[experimental] BaUTiO6 (P21/c, 36 atoms per cell, diffraction): unit cell volume = 551.4 Å³
[experimental] Fe3GeTe2 (layered hexagonal, P63/mmc, 12 atoms per cell): unit cell volume = 225.3 Å³
[experimental] NaNO3 (nitratite, R-3c, hexagonal axes, Z = 6): unit cell volume = 374.6 Å³
[experimental] C10H9 (P-1, Z = 4, 292 K, diffraction): unit cell volume = 724.7 Å³
[experimental] Tc (hP2, P63/mmc, 2 atoms per cell, 298 K): unit cell volume = 28.53 Å³
[experimental] Co3O4 (Fd-3m, Z = 8, powder XRD): unit cell volume = 525.6 Å³
[experimental] Ni(H2O)6SiF6 (R-3, hexagonal axes, Z = 3, single crystal, single-crystal X-ray diffraction): unit cell volume = 710.6 Å³
[experimental] TmNi4B (P6/mmm, Z = 2, 298 K): unit cell volume = 147.4 Å³
[experimental] ThS (Fm-3m, Z = 4, diffraction): unit cell volume = 183.4 Å³
[experimental] SrAu (P21/m, Z = 20, diffraction): unit cell volume = 1164 Å³
[experimental] N2 (cubic, Pa-3, 8 atoms per cell, cryogenic solid): unit cell volume = 181.3 Å³
[experimental] Ag(Mo3S4)2 (R-3, hexagonal axes, Z = 3, powder, diffraction): unit cell volume = 812.2 Å³
[experimental] LaCl3 (P63/m, 8 atoms per cell): unit cell volume = 211.8 Å³
[experimental] DyAl2 (Fd-3m, Z = 8, powder, Debye-Scherrer XRD): unit cell volume = 481 Å³
[experimental] HfFe6Ge6 (P6/mmm, 13 atoms per cell, X-ray diffraction): unit cell volume = 177 Å³
[experimental] ZrP2 (Pnma, Z = 4, diffraction): unit cell volume = 200.3 Å³
[experimental] TaCo2 (MgCu2 type (C15), Fd-3m, Z = 8): unit cell volume = 303.5 Å³
[experimental] Na5In2Te6 (Cmc21, Z = 8, diffraction): unit cell volume = 3265 Å³
[experimental] CsTiF4 (P4/nmm, Z = 4, diffraction): unit cell volume = 405.7 Å³
[experimental] NdInAg2 (Fm-3m, Z = 4, diffraction): unit cell volume = 349.5 Å³
[experimental] BaCo4P4O18 (Pnma, Z = 4, 293 K, diffraction): unit cell volume = 1462 Å³
[experimental] B5PbO7F3 (Cmc21, 64 atoms per cell, 296 K, diffraction): unit cell volume = 709.3 Å³
[experimental] CoH4CPO4 (P21/c, 44 atoms per cell, 293 K, diffraction): unit cell volume = 409.5 Å³
[experimental] La3AlO (Pm-3m, Z = 1, X-ray powder diffraction): unit cell volume = 127.4 Å³